| Compound | Symmetry | System | Theory | Result | experimental value |
|---|---|---|---|---|---|
| Na3TbHg2Pb2 | Fmmm | - | r²SCAN | mass density 8.37 g/cm³; D(E_F) 0.295 per eV per atom | - |
| KLi2GdAs2 | P-3m1 | - | r²SCAN | largest atomic magnetic moment 7.03 Bohr magnetons; magnetization 0.00 T; energy gain of the FM state over the most stable alternative spin configuration -1 meV per magnetic atom | - |
| HgPdCl6 | R-3, #148 | - | r2SCAN+rVV10 | mass density 4.75 g/cm³; atomization energy per atom 2.28 eV/atom | - |
| AlP3O9 | Pnma, #62 | - | DD-r2SCANH | computed bandgap energy 11.30 eV | - |
| Os2FeSn | Fm-3m, #225 | - | PET-OMat-S (machine-learned potential) | minimum optical phonon frequency ω_min at the Γ point (imaginary modes negative) 123.7 cm⁻¹ | - |
| TaNbS | P4/nmm, #129 | - | r²SCAN | phonon-limited electrical resistivity at 300 K in the lowest-resistivity direction 61.03 micro-ohm cm; ratio of the resistivity along the least conductive direction to that along the most conductive 2.66; r2SCAN electron-phonon resistivity at 77 K in the Ziman approximation 11.36 micro-ohm cm; temperature coefficient of the phonon-limited resistivity at 300 K in r2SCAN 0.37 % per K; Drude mean free time of electrons at 300 K from the r2SCAN functional 5.7 fs; r2SCAN plasma frequency 3.33 eV | - |
| MgNiSb | Pnma | - | GGA-PBE | magnetization M 0.00 μB per atom | - |
| breithauptite (NiSb) | P63/mmc | - | r²SCAN | ρ × λ parallel to the c axis 10.58 10⁻¹⁶ Ω m² | - |
| PdNiSi2 | Pmn21 | (010) surface, 5.3 Å film | DFT-LDA | computed bandgap energy 0.00 eV | - |
| Tl4Mg3Mn2S7 | P3m1, #156 | - | r²SCAN | computed minimum direct band gap 0.74 eV | - |
| Te(0001) surface | P3121, #152 | 10.0 Å thick film | r²SCAN | surface energy γ 0.38 J/m2 | - |
| Zr2CrFeGe2 | P21/m, #11 | double counting: fixed, kelvin: 600 | PBEsol+DMFT at 600 K with a fixed double counting | magnetic-ion PDOS normalized to the total DOS at the poorer DMFT gap edge (0 when the gap is absent or determined by a wide band) 0.0 % | - |
| GdCo4B4 | P42/nmc, #137 | - | PBEsol, at 300 K with vibrations | atomic volume at 300 K with phonon contributions (PBEsol) 9.59 Å³ per atom | - |
| LaAg3F12 | R3, #146 | - | r²SCAN | volume per atom 15.6 Å³ per atom | - |
| Ca3LaSb3 | R3c, #161 | - | GGA-PBEsol | mass density 4.91 g/cm³ | - |
| MgAsSe2I | C2/m, #12 | - | r2SCAN+rVV10 | maximum eigenvalue of the hole effective-mass tensor 3.307 mₑ; energy separation to the next band at the valence band maximum 0.25 eV; electron DOS effective mass m*_DOS (limited) 0.82 mₑ | - |
| ordered Sn0.25Si0.75 | R3m, #160 | keeping the GeSi3 lattice | DFT-LDA | density of states within about 0.2 eV of the Fermi energy 0.073 states/eV per atom | - |
| 2H-ZnSe | - | - | GGA-PBEsol | minimum optical phonon frequency ω_min at the Γ point (imaginary modes negative) 51.21 cm⁻¹; κ_l,avg (300 K) 17.15 W/(m K); lattice contribution to the thermal conductivity normal to the c axis at 300 K 16.84 W/(m K); lattice thermal conductivity in the c direction at 300 K 17.76 W/(m K); average lattice thermal conductivity of the isotopically pure crystal at 300 K 17.92 W/(m K) | ZnSe (F-43m): thermal conductivity 17.68 W/(m K) (295 K, photopyroelectric diffusivity and effusivity), thermal conductivity 18 W/(m K) (300 K, CVD material); ZnSe (cubic, F-43m): thermal conductivity 18 W/(m K) (single crystal) |
| LiMn2P2 | P-4m2, #115 | - | r²SCAN | E_form -0.47 eV/atom | - |
| HfSiO4 | I41/amd | at 12 GPa | GGA-PBEsol | shear modulus (VRH average) 116.4 GPa; Hill Young's modulus E_H 307.5 GPa; second-order elastic constant C11 531.9 GPa; second-order elastic constant C12 108.2 GPa; second-order elastic constant C13 187.4 GPa | HfSiO4 (I41/amd) at ambient pressure: Young's modulus 297 GPa (powder, nanoindentation) |
| RbSnF3 | R3m, #160 | - | HSE | computed minimum direct band gap 5.59 eV | - |
| Lu3Y7In6 | P-62m, #189 | - | r²SCAN | Fermi velocity (RMS average) 1.48 10⁵ m/s | - |
| Ni2FeTaO6 | R3, #146 | - | r2SCAN+rVV10 | mass density 7.28 g/cm³; E_compound − E_competing phases 34 meV/atom; atomization energy per atom 6.02 eV/atom | - |
| NaNiOsO4 | P2/c, #13 | - | r2SCAN+U | magnetization M 0.00 μB per atom | - |